GaPOS<sub>3</sub> (P1, No. 1) was studied in r²SCAN (remark: signs depend on the cell's orientation), where its piezoelectric strain coefficient (d11) equals 2.1 pC/N, its piezoelectric strain coefficient (d12) equals 2.7 pC/N, its piezoelectric strain coefficient (d13) equals -1.9 pC/N, its piezoelectric strain coefficient (d14) equals 0.9 pC/N, its piezoelectric strain coefficient (d15) equals -0.3 pC/N and its piezoelectric strain coefficient (d16) equals 0.0 pC/N.
Within r²SCAN, SrYPd<sub>10</sub> (Pmmm, No. 47) is found to have an interband ε2 (3 eV) of 11 and an interband ε2 (5 eV) of 5.5.
Pt<sub>4</sub>Zn<sub>3</sub>In (I4/mmm, No. 139) was studied in r²SCAN, where its shear modulus equals 67.6 GPa, its Young's modulus equals 181 GPa, its Poisson ratio equals 0.34, its density equals 15.1 g/cm³, its hydrostatic bulk modulus equals 189 GPa and its universal anisotropy index equals 0.34.
MnO (F-43m, No. 216) was studied in r2SCAN+U, where its volume equals 13 Å³ per atom. As measured, MnO (Fm-3m) has a volume of 10.98 Å³/atom (diffraction).
A-site-ordered perovskite Mn4Cu3DyO12 was studied in r2SCAN+U, where its electrons per atom (filled shells, O 2p) equals 5.0 and its band centre from the Fermi level (filled shells, O 2p) equals -4.27 eV.
ZrRhNiCu (Pmmm) (+1.5% uniaxial strain along [001]) was studied in GGA-PBEsol, where its volume equals 14 Å³ per atom.
The (11-20) surface plane of Li<sub>2</sub>SrSe<sub>2</sub> (P-3m1, No. 164) (slab thickness = 12.9 Å) was studied in r²SCAN, where its computed band gap equals 3.3 eV.
Electrons in AgCuHgSnS<sub>4</sub> (I-4, No. 82) was studied in r2SCAN + spin-orbit coupling (remark: The undoped crystal's own electrons and holes change the coefficient by 10 μV/K or more up to 10¹⁸ per cm³ at 300 K, up to 10¹⁹ at 600 K and up to 10¹⁹ at 900 K, and the second set's often at heavier doping and lower temperature too. Those values hang on the gap, and on giving electrons and holes the same relaxation time. r2SCAN usually makes a gap too narrow. HSE06 gives these bands a gap of 0.72 eV), where its highest power factor over relaxation time (300 K) equals 0.73 ×10¹⁰ W/(m K² s), its highest power factor over relaxation time (600 K) equals 2.8 ×10¹⁰ W/(m K² s) and its highest power factor over relaxation time (900 K) equals 6.8 ×10¹⁰ W/(m K² s).
Within r2SCAN+rVV10, C<sub>20</sub>H<sub>20</sub>Cl<sub>2</sub>N<sub>4</sub>PtS<sub>4</sub> (P-1, No. 2) is found to have a gap slope with pressure of -170 meV/GPa, a computed gap slope with log volume of 1.92 eV, a computed least direct gap slope with log volume of 2.20 eV and a hydrostatic bulk modulus of 11.3 GPa.
La<sub>2</sub>RhIrB<sub>2</sub>N<sub>2</sub> (P-4m2, No. 115) was studied in PBEsol + spin-orbit coupling, where its resistivity at 300 K equals 23 μΩ cm.
Within r²SCAN, HfNbSi (P4/nmm, No. 129) is found to have a reflectance (450 nm) of 54 %, a reflectance (550 nm) of 49 %, a reflectance (633 nm) of 53 % and a reflectance (650 nm) of 54 %.
The (001) surface of Sr6Y2Al4O15 (C2) (ending in Sr over O, from the bulk band edges) was studied in HSE, where its surface electron affinity equals -0.2 eV.
Within HSE, Sr<sub>3</sub>PtP<sub>4</sub> (Immm, No. 71) is found to have a computed band gap with spin-orbit coupling of 0.00 eV.
Within DFT-LDA, BTe (Fmm2, No. 42) (shear strain of +1.12% between the [010] and [100] directions) (remark: doubtful) is found to have a hole mass (harmonic mean over directions) of 0.286 m_e.
Within GGA-PBEsol, LiCrTe<sub>2</sub> (P-3m1, No. 164) (↑↑↓) is found to have a mean distance to the nearest neighbour of 2.767 Å.
The (110) surface plane of Ta<sub>3</sub>Au<sub>4</sub> (I4/mmm, No. 139) (slab: large) was studied in RPBE, where its adsorption energy of O by RPBE equals -2.48 eV.
Electrons in S (P3<sub>2</sub>21, No. 154) was studied in HSE06 + spin-orbit coupling, where its Seebeck coefficient at 600 K (doping 1e+18 per cm³) equals -670 μV/K, its Seebeck coefficient at 600 K (doping 1e+19 per cm³) equals -472 μV/K, its Seebeck coefficient at 600 K (doping 1e+20 per cm³) equals -276 μV/K and its Seebeck coefficient at 600 K (doping 1e+21 per cm³) equals -96 μV/K.
Rb<sub>3</sub>Br<sub>2</sub>Cl (P-3m1, No. 164) was studied in r2SCAN+rVV10, where its energy above hull equals 6 meV/atom, its cohesive energy equals 3.21 eV/atom and its density equals 3.26 g/cm³.
Sr4SSe3 (P4/mmm) was studied in GGA-PBEsol, where its volume equals 29 Å³ per atom.
a Ca<sub>3</sub>VN<sub>3</sub>(001)/MnO<sub>2</sub>(101) stack was studied in r2SCAN+rVV10, where its work of separation equals 3.13 J/m², its shortest distance across equals 1.89 Å and its interface dipole equals -2.96 eV.
Within r²SCAN, Zr5Fe4Co (P4/mmm) (remark: metallic, and in good metals electrons carry most of the heat) is found to have a bulk over shear modulus of 2.32, a longitudinal sound speed of 5.25 km/s, a transverse sound speed of 2.75 km/s, a mean sound speed of 3.08 km/s, a Debye temperature of 362 K and a minimum lattice thermal conductivity of 0.93 W/(m K).
Within r²SCAN, the (100) surface plane of CoGaAl<sub>2</sub>O<sub>6</sub> (Pc, No. 7) (ISPIN = 1) is found to have a surface energy of 1.7 J/m².
Within r2SCAN+U, CoMn<sub>2</sub>V<sub>3</sub>(PO<sub>4</sub>)<sub>6</sub> (P1, No. 1) is found to have a volume of 12 Å³ per atom.
Within GGA-PBEsol, Ga<sub>7</sub>P<sub>4</sub>As<sub>3</sub> (R3m, No. 160) (remark: without LO-TO splitting) is found to have a top optical phonon of 374 cm⁻¹.